Computed values

## ScInN2 (R3m), at 5 GPa
DFT-PBEsol results
volume: 14.4 Å³ per atom

## calcium iodate (C2/c)
DFT (r2SCAN) results
density: 4.38 g/cm^3
ΔE vs. competing phases: 28 meV/atom
cohesive energy (E_coh): 3.49 eV/atom
experiment: Ca(IO3)2 (lautarite, P21/c): density = 4.519 g/cm³

## Ag3AsSe3 (R3c)
DFT-PBE results
volume: 25.0 Å³ per atom
experiment: volume = 23.06 Å³/atom (diffraction)

## NbAu₇ (Im3̄m)
DFT (LDA) results
elastic stiffness coefficient c11: 188.7 GPa
elastic stiffness coefficient c12: 198.4 GPa
elastic stiffness coefficient c44: 43.47 GPa